When the orthorhombic MgTe2O5 (001)/tetragonal CuGaS2 (110) heterojunction is calculated with r2SCAN+rVV10 with HSE06 band edges, the valence-band offset (MgTe2O5 minus CuGaS2) is -0.588 eV and the conduction-band offset (MgTe2O5 minus CuGaS2) is 0.499 eV.

When ZrBiSi2O8 [#119] is calculated with DFT-r2SCAN, the elastic stiffness constant C11 is 336 GPa, the elastic stiffness constant C12 is 55.7 GPa, the elastic stiffness constant C13 is 128 GPa, the elastic stiffness constant C33 is 410 GPa, the elastic stiffness constant C44 is 85.8 GPa and the elastic stiffness constant C66 is 32.7 GPa.

We ran DFT-r2SCAN on Ti2CoIr [P4/mmm] and found that its elastic stiffness constant C11 is 346 GPa, its elastic stiffness constant C12 is 118 GPa, its elastic stiffness constant C13 is 146 GPa, its elastic stiffness constant C33 is 320 GPa, its elastic stiffness constant C44 is 105 GPa and its elastic stiffness constant C66 is 98.6 GPa.

When the interface between Mo (110) and InTaO4 (010) (wolframite structure) is calculated with r2SCAN+rVV10 (remark: this method failed a lab check: a work of adhesion's change between two substrates), the interfacial cleavage energy is 2.28 J/m2, the work of adhesion Wad (at most 2γ_metal) is 2.28 J/m2 and the wetting angle θ is 109 °.

We ran r2SCAN+rVV10 on La4Sb2PN2 [#12] (remark: metallic, and in good metals electrons carry most of the heat) and found that its K/μ is 1.78, its speed of longitudinal sound waves is 3.65 km/s, its shear sound velocity is 2.07 km/s, its vm is 2.30 km/s, its Debye temp. is 222 K and its κL,min is 0.46 W/(m·K).

Experiment gives KLuS2 (R-3m) a volume of 24.61 Å³/atom (301 K, diffraction). We ran DFT-r2SCAN on potassium lutetium sulfide [#194] and found that its mean atomic volume is 24.8 Å³ per atom.

When the zinc lead phosphide ZnPbP2 [#122] is calculated with DFT-r2SCAN, the cell length a is 5.740 Å, the c-axis length is 11.59 Å, the mass density is 5.819 g/cm^3, the mean NN distance is 2.439 Å, the min. Pb–1NN distance is 2.619 Å and the longest center-to-vertex distance in the Pb coordination polyhedron is 2.619 Å.

When the cobalt rhodium oxide CoRh3O8 [#166] is calculated with r2SCAN+rVV10, the lowest ω_opt(Γ) (< 0 if imaginary) is -114.5 cm⁻¹.

When Ba8IrPdPt2 [Cmmm] is calculated with DFT-r2SCAN, the width of the hyperbolic region is 0.00 eV and the average interband contribution to Im(ε) in the 800–2500 nm range is 19.

When amorphous PrYO3 on 4H-SiC is calculated with DFT-r2SCAN (remark: a learned potential made the glass), the insulator density is 5.57 g/cm^3 and the optical dielectric constant of the insulator is 3.92.

When the (101) surface plane of lutetium molybdenum oxide Lu2MoO6 [#121] (11.6 Å thick film) is calculated with WC, the conduction band minimum below the vacuum level is 3.07 eV.

When intermetallic CsBaHgBi [#216] is calculated with DFT-HSE06, the theoretical minimum direct energy gap is 1.363 eV and the orientationally averaged effective hole mass (harmonic average) is 0.379 mₑ.

When CaC2N2Se2 [#15] (ε = +3.6% along [010], all other strain components zero) is calculated with DFT-HSE06, the theoretical minimum direct energy gap is 4.134 eV.

We ran MACE-MPA-0 (machine-learned potential) on ordered W0.5Mo0.5Ge0.25Si1.75 [#99] and found that its mean atomic volume is 13.7 Å³ per atom.

We ran DFT-r2SCAN on the sodium tungsten phosphide Na6WP4 [#186] (remark: signs depend on the cell's orientation) and found that its electro-optic coefficient r33 is -6.87 pm/V, its electro-optic coefficient r13 is -1.38 pm/V and its electro-optic coefficient r51 is -0.41 pm/V.

When Fm-3m Co2FeAl(100) on Pnnm CuSe2(101) is calculated with r2SCAN+rVV10, the work of separation (WoS) is 3.10 J/m2, the shortest nearest-neighbor distance across the interface is 2.26 Å and the ΔΦ (Co2FeAl relative to CuSe2) is -1.06 eV.

When the AuCO3 (111) surface [#63] is calculated with DFT-r2SCAN (remark: perhaps lowered by a distortion), the surface energy per unit area is 0.16 J/m2.

When the orthorhombic AgCuS (010)/cubic Si (110) heterojunction is calculated with r2SCAN+rVV10 with HSE06 band edges, the valence-band offset (AgCuS minus Si) is -0.29 eV and the conduction-band offset (AgCuS minus Si) is -0.27 eV.

We ran DFT-r2SCAN on the barium tungsten nitride Ba3WN4 [#61] and found that its bulk elastic modulus is 49 GPa.

We ran r2SCAN+U+rVV10 on the francium titanium chloride FrTiCl3 [#12] and found that its hull distance is 0.0 meV atom⁻¹, its mass density is 4.34 g/cm^3 and its energy of formation including the spin-orbit interaction is -2.087 eV atom⁻¹.

When LiBiCoF6 [P-31c] is calculated with r2SCAN+U, the average on-site plus induced spin moment μs per Co is 3 Bohr magnetons.

When intermetallic Nb2RuCu [#225] is calculated with DFT-PBEsol, the lowest ω_opt(Γ) (< 0 if imaginary) is 52.01 cm⁻¹.

When the (01-1) surface of CuSeO4·5H2O [P-1] (ending in H (out of SeH) over OH (out of O2H), O (out of OH), H, H (out of OH), O (out of O2H), OH, Se (out of SeH) and H) is calculated with r2SCAN+rVV10, the Cu magnetic moment (topmost sites, within atomic spheres) is 0.74 Bohr magnetons.

We ran DFT-r2SCAN on Sr2MgAg4In3 [P-4m2] and found that its mean Bader charge on strontium atoms is 1.41 e, its mean Bader charge on magnesium atoms is 1.37 e, its mean Bader charge on silver atoms is -0.92 e and its mean Bader charge on indium atoms is -0.17 e.